Calculated properties

At the r2SCAN+rVV10 level, Li3ScI6 (C2) shows an electric field gradient (EFG) V_zz at scandium nuclei of -0.45 ×10²¹ V/m², a η_Q(Sc) of 0.34, a Sc NQCC (absolute value) of 2.39 MHz and a highest ν_NQR(Sc) of 0.505 MHz.

According to RPBE, Heusler LiPd2Ge (Fm-3m) has a V/N of 14.5 Å3/atom.

According to r2SCAN, a neutral Cu vacancy in enargite Cu3AsS4 (Wyck. 4b, frac. coords. 0.25 0.33 0.5, Cu-rich environment) has a formation energy of the unrelaxed defect of 0.65 eV.

According to r2SCAN, Sr2Fe2OS2Cl2 (I4/mmm, tetragonal) has a lowest Γ-point phonon frequency excluding acoustic modes (imaginary reported as negative) of 60.99 cm⁻¹.

At the r2SCANh level, LiNb7O12 (P2_1/c, monoclinic) shows a calculated electronic band gap of 0.81 eV.

According to r2SCAN, Hf2Pd3Zn (P-3m1) has a V/N of 16.9 Å3/atom.

According to r2SCAN, Ti5Nb2Pt (I4/mmm, tetragonal) has a closest Ti–Nb contact distance of 2.79 angstrom, a closest Ti–Pt contact distance of 2.79 angstrom and a first-neighbor distance r(Ti–Ti) of 2.79 angstrom.

At the r2SCAN level, Tl2Zn(SeO4)2·6H2O (P21/c) shows a Pugh's ductility index (B/G) of 3.05, a compressional wave velocity of 3.09 km s⁻¹, a transverse sound velocity of 1.48 km s⁻¹, an average speed of sound of 1.66 km s⁻¹, a T_D of 219 K and a glass limit of κ_lat of 0.66 W m-1 K-1.

According to r2SCAN+rVV10, Pnma PbCl2(100) on Pnma Ca3SiO(100) has a work of separation (WoS) of 1.08 J/m² and a shortest interfacial contact distance of 2.68 angstrom.

According to r2SCAN, YPdF5 (P-1, triclinic) has an electron effective mass m* of 2.60 m₀.

At the r2SCAN level, La6Pd13Cd4 (Im-3m, cubic) shows a Re ε_r at 633 nm wavelength of 1.1 and an ε_2 at 633 nm of 17.

According to r2SCAN, Ba2PdTiO6 (Fm-3m, cubic) has an oxygen 2p occupation number per atom of 5.1 and a centroid of the occupied O 2p PDOS (E_VBM = 0) of -2.20 eV.

At the r2SCAN+rVV10 shifted to the HSE06 gap level, NaGaHfBr6 (P-31c, trigonal) shows a RI (long-wavelength limit) of 2.04, a clamped-ion dielectric permittivity ε(∞) of 4.17, a real refractive index (589 nm) of 2.15, a long-wavelength refractive-index anisotropy of 0.007, a Δn at 589 nm of 0.014 and a ν_d of 12.

At the LDA level, neutral H at an interstitial site in PdAu14In (Amm2, orthorhombic) (32-atom host supercell, chemical potentials taken from the elemental phases) (remark: doubtful: it includes the strain energy of another functional's geometry) shows a ΔE_f of -0.02 eV.

According to r2SCAN, Zr3Zn2Al3 (Cmcm, orthorhombic) has a DOS at E_F of 0.38 per eV per atom.

At the r2SCAN+rVV10 level, TaSe3 (Pmmn) shows a 400–700 nm absorption cross section per volume of a sphere in water in the small-particle limit of 10 μm²/μm³ and a 700–1350 nm absorption cross section per volume of a sphere in water in the small-particle limit of 8.4 μm²/μm³.

According to r2SCAN, TaCo5 (Cmmm, orthorhombic) has a C11 of 313 GPa, a C12 of 176 GPa, a C13 of 214 GPa, a C22 of 312 GPa, a C23 of 174 GPa and a C33 of 304 GPa.

According to PBEsol, ZrSnO4 (Cmmm, orthorhombic) (remark: without LO-TO splitting) has a top zone-centre optical mode of 744 cm⁻¹.

According to r2SCAN, cobalt antimony sulfide (P2_13, cubic) has a Pugh's ductility index (B/G) of 1.28, a compressional wave velocity of 5.84 km s⁻¹, a transverse sound velocity of 3.61 km s⁻¹, an average speed of sound of 3.98 km s⁻¹, a T_D of 466 K and a glass limit of κ_lat of 1.1 W m-1 K-1. In experiments on CoSbS (orthorhombic Pbca), the Debye temperature is 426 K (single crystal, calorimetric, heat capacity). In experiments on CoSbS (phase not stated), the longitudinal speed of sound is 5878 m/s (ultrasonic) and the transverse speed of sound is 3542 m/s (ultrasonic).

At the r2SCAN+rVV10 level, FrAuSiS3 (C2/m, monoclinic) shows a vibrational free energy F_vib at T = 50 K of 38 meV atom⁻¹, a vibrational free energy F_vib at T = 100 K of 31 meV atom⁻¹, a vibrational free energy F_vib at T = 200 K of 7 meV atom⁻¹, a vibrational free energy F_vib at T = 298 K of -26 meV atom⁻¹, a vibrational free energy F_vib at T = 600 K of -170 meV atom⁻¹ and a vibrational free energy F_vib at T = 1000 K of -418 meV atom⁻¹.

At the r2SCAN+rVV10 level, a NbRh3(110)/TiTc(110) stack shows a work of separation (WoS) of 4.74 J/m², a shortest interfacial contact distance of 2.38 angstrom and a work function difference (NbRh3 minus TiTc) of -0.29 eV.

At the r2SCAN level, zinc nitrate (R-3, rhombohedral) shows a static k value of 7.5.

According to r2SCAN+rVV10 with HSE06 band edges, R-3c In5Cl9(11-20) on Cm B4C(010) has a valence band offset of In5Cl9 with respect to B4C of -0.93 eV and a conduction band offset of In5Cl9 with respect to B4C of -1.03 eV.

At the r2SCAN level, YCoGa5 (P4/mmm, tetragonal) shows a phonon cutoff energy of 33 meV.